Q: What does r2SCAN+rVV10 give for monoclinic Sr3Ge2As4 (P21/c)?
A: The K0 is 49 GPa.

Task: estimate the r2SCAN+rVV10 result for stannite Cu2HgGeTe4(101) surface (half a layer of Hg termination above Te).
Answer: half the trace of the surface stress tensor (tensile positive) -0.1 N/m

Q: What does r²SCAN give for orthorhombic Ag3Al5 (Amm2)?
A: The resistivity × MFP, worst axis is 13.4 ×10⁻¹⁶ Ω m².

Task: estimate the r²SCAN result for orthorhombic TlCeF5 (Immm).
Answer: dNN(Ce–F) 2.10 Å and dNN(Tl–F) 2.70 Å

Task: estimate the MACE-MPA-0 (machine-learned potential) result for trigonal Mg2SiO4 (magnesium orthosilicate) (P-3m1).
Answer: cell volume per atom 10.8 Å³ per atom
In experiments on Mg2SiO4 (Pnma), the volume is 10.34 Å³/atom (diffraction).

Q: What does r²SCAN give for hexagonal LaHg3P3 (P63/mmc)?
A: The net spin moment is 0.00 μB per atom.

Task: estimate the r²SCAN result for orthorhombic Ga5P3Se3 (Pmm2).
Answer: hydrostatic pressure coefficient of the energy gap 28.7 meV/GPa, calculated hydrostatic deformation potential of the gap (dE_g/dlnV) -1.71 eV and bulk modulus of elasticity 59.5 GPa

Q: What does r2SCAN+U give for a neutral Zn vacancy in ZnV2O4 (I41/a) (Zn-rich)?
A: The energy of formation is 2.89 eV.